Simulation summary

## K2LiAlF6 [P-3m1]
DFT-r2SCAN results
volume per atom: 12 Å^3/atom
expt.: volume 12.52 Å³/atom (diffraction)

## ordered GeS<sub>0.5</sub>Se<sub>0.5</sub> [Pmc2<sub>1</sub>], two-dimensional structure, layer count 3
DFT-r2SCAN results
remark: doubtful: it includes the strain energy of another functional's geometry
cleavage energy: 0.2 J/m^2

## TlFeO2 [Ima2]
r2SCAN+U results
highest magnetic moment on any atom: 3.69 μB
magnetisation μ<sub>0M</sub>: 0.00 T
energy by which FM order is favored over the best competing order: -304 meV per magnetic atom

## Li<sub>2</sub>NH<sub>2</sub>Br [Pmmn]
HSE06+D3 results
magnetic moment per atom: 0.0 μ_B/atom